Simulation summary

Measurements on PbSe (Fm-3m) find a formation enthalpy of -102.9 kJ/mol (298 K). With optB86b-vdW, we obtain for clausthalite (PbSe) a formation energy of -0.56 eV per atom.
With HSE06 + SOC, we obtain for the MgS0.25Se0.6875Te0.0625/indium phosphide heterojunction, (110) orientation, at the in-plane lattice constant of InP a hole barrier from the first layer into the second of -1.119 eV, a computed first layer's gap of 3.228 eV and a computed second layer's gap of 1.384 eV.
With r2SCAN shifted to the HSE06 gap, we obtain for rhombohedral ordered LiMg0.5Zn0.5Cl3 (space group R3) a refractive index at long wavelengths of 1.77, an electronic permittivity of 3.15, a refractive index at 589 nm of 1.80, a birefringence at long wavelengths of 0.000, a birefringence at 589 nm of 0.001 and a Abbe number of 44.
Calculations on orthorhombic RhVTi (space group Cmmm) with r2SCAN yield a plasma frequency of 3.47 eV, a rms Fermi velocity of 3.59 ×10⁵ m/s, a resistivity times mean free path of 16.2 ×10⁻¹⁶ Ω m², a lowest plasma frequency of 2.35 eV, a highest plasma frequency of 4.08 eV and a resistivity times mean free path along best axis of 11.0 ×10⁻¹⁶ Ω m².
Calculations on monoclinic V2OCl4 (space group C2/m) with HSE06+D3 yield a computed band gap of 2.78 eV.
Calculations on monoclinic ZnMg2Te3 (space group Cc) with r2SCAN+rVV10 and r2SCAN (remark: signs depend on the cell's orientation) yield a piezoelectric strain coefficient (d11) of 1.7 pC/N, a piezoelectric strain coefficient (d12) of -1.8 pC/N, a piezoelectric strain coefficient (d13) of 0.1 pC/N, a piezoelectric strain coefficient (d15) of 2.1 pC/N, a piezoelectric strain coefficient (d24) of 2.1 pC/N and a piezoelectric strain coefficient (d26) of -3.3 pC/N.
With HSE06, we obtain for ScSbS3 (space group P21/m) a computed least direct gap of 1.71 eV and a computed band gap with spin-orbit coupling of 1.31 eV.
With r2SCAN+U, we obtain for cryolite-type CrNa3F6 a formation energy of -3.08 eV per atom.
With r2SCAN, we obtain for rhombohedral MgAs2N4 (space group R-3) a volume of 12.8 Å³ per atom.
With r2SCAN+rVV10 shifted to the HSE06 gap, we obtain for monoclinic C16H14N4O6 (space group C2/c) a computed onset above band gap of 0.07 eV, an onset of direct absorption at 10 per μm of 2.51 eV, a direct absorption at 589 nm of 0.00 per μm and an efficiency of an ideal solar cell 0.5 μm thick by direct absorption of 11.6 %.
With r2SCAN, we obtain for tetragonal Cu2Pt3Ni (space group P4/mmm) a mean Bader charge (Ni) of 0.49 e, a mean Bader charge (Pt) of -0.42 e and a mean Bader charge (Cu) of 0.39 e.
With r2SCAN, we obtain for Na2MnIr2S6 (space group C2/m) an electron mass (along b) of 1.2 m_e, an electron mass (at 15° from the normal to the bc plane) of 4.8 m_e and an electron mass (at 15° from c) of 7.1 m_e.
Calculations on trigonal NaKFrSb (space group P-3m1) with r2SCAN+rVV10 yield an electrons per atom (filled shells, K 3p) of 6.0, a band centre from the valence band top (filled shells, K 3p) of -14.60 eV, an electrons per atom (filled shells, Sb 5s) of 1.8, a band centre from the valence band top (filled shells, Sb 5s) of -7.24 eV, an electrons per atom (filled shells, Sb 5p) of 4.7 and a band centre from the valence band top (filled shells, Sb 5p) of -0.44 eV.
Experimentally, Cs2AgBiBr6 (Fm-3m) has a = 11.278 Å (cubic double perovskite, 300 K, neutron powder diffraction). With PBEsol, we obtain for Cs2AgBiBr6 (space group Fm-3m) a lattice constant a of 11.188 Å.
With r2SCAN, we obtain for orthorhombic Cu5LiCs2Se6 (space group Pmn21) a net magnetic moment of 0.00 μB per atom.
Calculations on a gallium-for-germanium substitution (GaGe) in phenacite-type Ge3N4 with r2SCAN with HSE06 band edges (remark: further charges may be stable) yield a zero phonon line (electron capture at charge 0) of 2.69 eV, a relaxation energy (electron capture at charge 0) of 0.69 eV, a mean phonon energy (electron capture at charge 0) of 59 meV, a lower bound on the Huang Rhys factor (electron capture at charge 0) of 11.7, a classical barrier to nonradiative capture (electron capture at charge 0) of 1.43 eV and an emission peak if radiative (electron capture at charge 0) of 2.00 eV.
Measurements on ZrO2 (monoclinic, P21/c) at ambient pressure find a smallest direct gap of 5.3 eV (electron energy loss spectroscopy). With HSE06, we obtain for rutile-type ZrO2 (space group P42/mnm) (at 2 GPa) a computed smallest direct gap of 5.189 eV.
Calculations on Ca2Cu3Ga4Si (space group P-4m2) with r2SCAN yield a states at the Fermi level per eV per atom of its element (Ca 3d) of 0.33, a states at the Fermi level per eV per atom of its element (Cu 3d) of 0.11, a states at the Fermi level per eV per atom of its element (Ga 4s) of 0.043, a states at the Fermi level per eV per atom of its element (Ga 4p) of 0.44 and a states at the Fermi level per eV per atom of its element (Si 3p) of 0.19.
Calculations on tetragonal Ga2SiTe (space group I-42d) with r2SCAN + SOC (remark: The undoped crystal's own electrons and holes change the coefficient by 10 μV/K or more up to 10¹⁸ per cm³ at 900 K, and the second set's often at heavier doping and lower temperature too. Those values hang on the gap, and on giving electrons and holes the same relaxation time. r2SCAN usually makes a gap too narrow. HSE06 gives these bands a gap of 1.28 eV) yield a undoped carriers of each sign (600 K) of 4.8e+15 per cm³ and a undoped carriers of each sign (900 K) of 2.4e+17 per cm³.
With HSE06 + SOC, we obtain for n-type carriers in rhombohedral Bi2Ge2Te5 (space group R3m) a Seebeck coefficient at 300 K (doping 1e+18 per cm³) of 49 μV/K, a Seebeck coefficient at 300 K (doping 1e+19 per cm³) of 34 μV/K, a Seebeck coefficient at 300 K (doping 1e+20 per cm³) of -83 μV/K and a Seebeck coefficient at 300 K (doping 1e+21 per cm³) of -45 μV/K.
With PET-OMat-S (machine-learned potential), we obtain for trigonal Ir2Cu (space group P-3m1) a lowest optical phonon at the zone centre (negative if imaginary) of 105.2 cm⁻¹.
With r2SCAN, we obtain for hexagonal NbS (space group P-6m2) (+2% biaxial strain parallel to (10-10)) a density of states within about 0.2 eV of the Fermi level of 0.626 states/eV per atom, a mean Fermi velocity of 5.689 10⁵ m/s, an energy relative to the unstrained cell of 14.20 meV/atom and a mean in-plane stress, positive in tension of 6.998 GPa.
Calculations on F vacancy in BaSr2AlO4F (space group I4/mcm) with r2SCAN with HSE06 band edges yield a zero phonon line (hole capture at charge 0) of 3.20 eV, a mean phonon energy (hole capture at charge 0) of 44 meV and an emission peak if radiative (hole capture at charge 0) of 2.27 eV.
Calculations on trigonal Zn2RbF6 (space group P-31m) with r2SCAN yield a colour CIELAB (L*) of 53, a colour CIELAB (a*) of -20, a colour CIELAB (b*) of 39 and a colour CIELAB (C*) of 44.
With r2SCAN+rVV10 with HSE06 band edges, we obtain for tin on the cadmium site (SnCd) in chalcopyrite SnCdP2 (in the growth environment that most promotes this defect) (remark: further charges may be stable) a formation energy with Fermi level at valence band top (charge +2) of -0.72 eV.
With r2SCAN, we obtain for Nd3Cu4Ge4 (space group Immm) an elastic constant (C44) of 36.4 GPa, an elastic constant (C55) of 68.4 GPa and an elastic constant (C66) of 78.5 GPa.
Calculations on hexagonal Co24CsGe26 (space group P-62m) with r2SCAN yield a net magnetic moment of 0.00 μB per atom.
With r2SCAN, we obtain for orthorhombic Zr2BaS4 (space group Cmcm) a quadrupole coupling size (Zr) of 14.5 MHz and a highest NQR line (Zr) of 3.99 MHz.
Calculations on CaCoNi (space group Imma) with r2SCAN yield a field gradient Vzz (Ca) of -0.61 ×10²¹ V/m², a field gradient's asymmetry (Ca) of 0.84, a quadrupole coupling size (Ca) of 0.605 MHz, a highest NQR line (Ca) of 0.120 MHz, a field gradient Vzz (Ni) of 3.28 ×10²¹ V/m² and a field gradient's asymmetry (Ni) of 0.45.
Experimentally, the interface of GaSb with InAs has a valence band offset of 0.51 eV (GaSb's edge is the higher, 300 K, from measured broken-gap overlap plus InAs gap). Calculations on gallium antimonide (110) on indium arsenide (110) with r2SCAN+rVV10 with dielectric-dependent hybrid r2SCAN band edges yield a valence offset (film less substrate) of 0.58 eV.
With SevenNet-l3i5+D3(BJ) (machine-learned potential), we obtain for Sc2TiO5 (space group Cmcm) a volume of 12.6 Å³ per atom.
With r2SCAN+U, we obtain for monoclinic VCaBaF7 (space group P21/c) an energy above hull of 30 meV/atom and a density of 4.20 g/cm³.